First-principles data

## MoO₆TaV₂ (P1, No. 1)
r2SCAN results
remark: doubtful
largest atomic spin magnetic moment: 2.111 Bohr magnetons

## wolframite-type MoNiO₄ (P2/c, No. 13), biaxial ε_∥ = -2%, (010) plane
optB88-vdW results
remark: not the ground state
largest atomic spin magnetic moment: 1.510 Bohr magnetons
observed: unstrained MoNiO4 (C2/m): ordered moment = 1.62 μB (for Ni, 1.5 K, neutron powder diffraction)

## BrCa₂CrO₃ (P4/nmm, No. 129)
LDA results
remark: not the ground state
largest atomic spin magnetic moment: 2.846 Bohr magnetons

## MnO₆Pb₂W (C2/m, No. 12), parallel spins
PBEsol results
largest atomic spin magnetic moment: 4.338 Bohr magnetons

## rhombohedral FeLaO₃
LDA+U results
largest atomic spin magnetic moment: 4.188 Bohr magnetons
observed: FeLaO3 (Pnma): ordered moment = 4.6 μB (for Fe)

## InMnVF6 (P-31c)
MS-B86bl results
largest atomic spin magnetic moment: 4.611 Bohr magnetons

## F₆KMnRb (F4̄3m, No. 216), ++−− spin pattern
HSE06 results
largest atomic spin magnetic moment: 2.889 Bohr magnetons

## O₃ScV(112̄0) surface (R3̄, No. 148), thickness t = 7.7 Å
HSE06 results
largest atomic spin magnetic moment: 1.985 Bohr magnetons

## F₆MgMnRb₂ (P4/mmm, No. 123)
PBEsol+U results
remark: not the ground state
largest atomic spin magnetic moment: 4.680 Bohr magnetons

## CCrNa₃O₇Si (P2₁/m, No. 11)
HSE06 results
largest atomic spin magnetic moment: 2.373 Bohr magnetons

## VMoS2Te2 (R3m), on the lattice of WMoS2Te2
HSE06+D3(BJ) results
largest atomic spin magnetic moment: 1.217 Bohr magnetons

## C16H28CuN2O2 (C2/c), -0.75% biaxial strain in the (100) plane
mBEEF results
largest atomic spin magnetic moment: 0.628 Bohr magnetons